GaVMoO7 (gallium vanadium molybdenum oxide) (Pm)
functional: DFT (PBE)
volume per atom: 33.0 A^3/atom

LiCaVO4 (Cmcm)
functional: DFT (r2SCAN)
volume per atom: 12.7 A^3/atom

Cu3PS4 (P-43m)
functional: r²SCAN+rVV10
volume per atom: 17.0 A^3/atom
experimental value: Cu3PS4 (Pmn21): volume 17.52 Å³/atom (diffraction)

Zn3CdO4 (Pm-3m)
functional: MACE-MPA-0 (machine-learned potential)
volume per atom: 11.2 A^3/atom

Cu3Au-type HfIr3
functional: PET-MAD-S 1.6 (machine-learned potential)
volume per atom: 15.4 A^3/atom
experimental value: volume 15.23 Å³/atom (diffraction)

CdCN2 (I-4m2)
functional: DFT (r2SCAN)
volume per atom: 16.7 A^3/atom
experimental value: CdCN2 (R-3m): volume 13.10 Å³/atom (diffraction)

(H3O)YF4 (Cc)
functional: DFT (PBE)
volume per atom: 10.6 A^3/atom

Li-Nd-Bi compound LiNdBi6 (Fm-3m)
functional: DFT (r2SCAN)
volume per atom: 29.9 A^3/atom

AlB2N2P (P3m1), biaxially strained by -0.75% in the (0001) plane
functional: DFT-LDA
volume per atom: 9.2 A^3/atom

CsLaTiO4 (cesium lanthanum titanium oxide) (P4/nmm)
functional: hybrid DFT (HSE06)
volume per atom: 16.3 A^3/atom

CuPt-ordered GaAlAs2
functional: DFT (r2SCAN)
volume per atom: 22.8 A^3/atom

Sr3GeO (Pnma)
functional: hybrid DFT (HSE06)
volume per atom: 25.8 A^3/atom
experimental value: volume 25.73 Å³/atom (diffraction)